Simulation summary

r2SCAN+rVV10 gives hexagonal HgMoF6 (P63/mmc, no. 194) a calculated band gap of 0.55 eV. r2SCAN+D4 predicts that C8H26Al2N4 (P-1) (at 3 GPa) (remark: doubtful: the cell isn't fully relaxed) has a calculated band gap of 4.22 eV. HSE06 gives cubic Ra2LuNbO6 (Fm-3m, no. 225) a calculated band gap of 4.52 eV. HSE06 predicts that C10H12N2O11S2U (P-1) has a calculated band gap of 4.12 eV. HSE06 predicts that K3Ag2PbF9 (P-3m1) has a calculated band gap of 0.00 eV. r2SCAN+U predicts that trigonal CsFeMo2O8 (P-3, no. 147) has a calculated band gap of 2.98 eV. In experiments on Cu2MgSnS4 (I-4), the band gap is 1.55 eV (film, optical absorption). r2SCAN predicts that Cu2MgSnS4 (I-4) has a calculated band gap of 0.66 eV. HSE06 predicts that hexagonal Fe3(BO3)F3 (P63/m, no. 176) has a calculated band gap of 3.63 eV. When Tl2Hg3Te4 (C2/c) is measured, the optical gap is 0.9 eV (at an unstated temperature). evGW0 predicts that monoclinic Tl2Hg3Te4 (C2/c, no. 15) (structure relaxed with r2SCAN+rVV10) has a calculated band gap of 1.49 eV. HSE12 gives monoclinic K4AuCuAsP (Cm, no. 8) (pressurized to 3 GPa) a calculated band gap of 1.95 eV. HSE06 predicts that trigonal Ni2Al2Se5 (P-3m1, no. 164) (remark: not the ground state; doubtful) has a calculated band gap of 0.00 eV. HSE06 gives triclinic In2CrF6 (P-1, no. 2) a calculated band gap of 2.51 eV. G0W0 with spin-orbit coupling predicts that monoclinic BeAl2GeN4 (Pc, no. 7) has a calculated band gap of 5.93 eV. HSE06 predicts that orthorhombic Sr3VN3 (Cmcm, no. 63) has a calculated band gap of 1.82 eV. r2SCAN gives orthorhombic SrNi2C2 (Cmmm, no. 65) a calculated band gap of 0.00 eV. HSE06 predicts that hexagonal Ba3(BO3)As (P63/mmc, no. 194) has a calculated band gap of 2.29 eV.